What is the ionization potential of Rh? It is 720 kJ/mol.

Tables give the ionization potential of Pd as 804 kJ/mol.

Ag's ionization potential is 731 kJ/mol.

For Cd, the ionization potential is 868 kJ/mol.

The ionization potential of In is 558 kJ/mol.

In the gas phase, Sn has an ionization potential of 709 kJ/mol as a free atom.

The element Sb has an ionization potential of 831 kJ/mol.

What is the ionization potential of Te? It is 869 kJ/mol.

The ionization potential of I is 1008 kJ/mol.

Xe has an ionization potential of 1170 kJ/mol.